Reported measurements

CaNiP2O7 (P-1, Z = 2, diffraction) | experimental | unit-cell volume 249 Å³
Yb2CuTe2S2O14 (P-1, Z = 1, 100 K, diffraction) | experimental | unit-cell volume 292.5 Å³
ZnS (β, F-43m, Z = 4) | experimental | unit-cell volume 159.2 Å³
AgGaS2 (chalcopyrite, I-42d, 16 atoms per cell, single crystal, 298 K, single-crystal x-ray diffraction) | experimental | unit-cell volume 342.5 Å³